Calculated properties

Q: What does DFT (PBEsol) give for Al3PAs2 in P3m1 (+2% biaxial strain in the (10-10) plane)?
A: The atomic volume is 22.7 A^3/atom.

Task: estimate the DFT-LDA result for rutile SnO2 in P4_2/mnm, no. 136 (-2.4% biaxial strain parallel to (001)).
Answer: atomic volume 11.4 A^3/atom
Experiment gives unstrained SnO2 (P42/mnm) a volume of 11.97 Å³/atom (diffraction).

Task: estimate the DFT (r2SCAN) result for RbTl3Br4 in Pm-3m.
Answer: atomic volume 38.2 A^3/atom

Q: What does hybrid DFT (HSE06) give for Ba2ThTiO6 in Fm-3m, no. 225?
A: The atomic volume is 15.4 A^3/atom.

Q: What does DFT (PBE) give for LuSF in Cmcm, no. 63?
A: The atomic volume is 19.8 A^3/atom.
When LuSF (R-3m) is measured, the volume is 18.72 Å³/atom (diffraction).

Task: estimate the AM05 result for SrTi2SnO6 in P4/mmm, no. 123 (at p = 4.5 GPa).
Answer: atomic volume 11.6 A^3/atom

Task: estimate the PET-OMAD-S+D3(BJ) (machine-learned potential) result for AgAlSSe in R3m, no. 160 (+3% biaxial strain parallel to (0001)).
Answer: atomic volume 22.8 A^3/atom

Q: What does r²SCAN+rVV10 give for wurtzite MgTe?
A: The atomic volume is 33.4 A^3/atom.
When it is measured, the volume is 32.42 Å³/atom (diffraction).

Q: What does DFT (r2SCAN) give for Na5CoO4F2 in P-1, no. 2?
A: The atomic volume is 12.9 A^3/atom.

Q: What does DFT (PBEsol) give for BaMg2Sb2 in P-3m1, no. 164?
A: The atomic volume is 31.6 A^3/atom.
Measurements on BaMg2Sb2 (P-3m1) find a volume of 31.92 Å³/atom (diffraction).

Q: What does DFT (r2SCAN) give for Ti3AlH in Pm-3m?
A: The atomic volume is 13.4 A^3/atom.

Task: estimate the r²SCAN+rVV10 result for V5F12 in P2, no. 3.
Answer: atomic volume 11.8 A^3/atom

Task: estimate the r²SCAN+rVV10 result for Mg3SbAs in I2_12_12_1, no. 24.
Answer: atomic volume 26.4 A^3/atom

Task: estimate the DFT (r2SCAN) result for LaTiSe3 in Cmcm, no. 63.
Answer: atomic volume 23.9 A^3/atom

Q: What does r²SCAN+rVV10 give for NaAuBr4 in I4/mcm?
A: The atomic volume is 28.5 A^3/atom.

Task: estimate the PET-OMat-S (machine-learned potential) result for wurtzite ZnTe in P63mc.
Answer: atomic volume 29.6 A^3/atom
As measured, it has a volume of 27.59 Å³/atom (diffraction).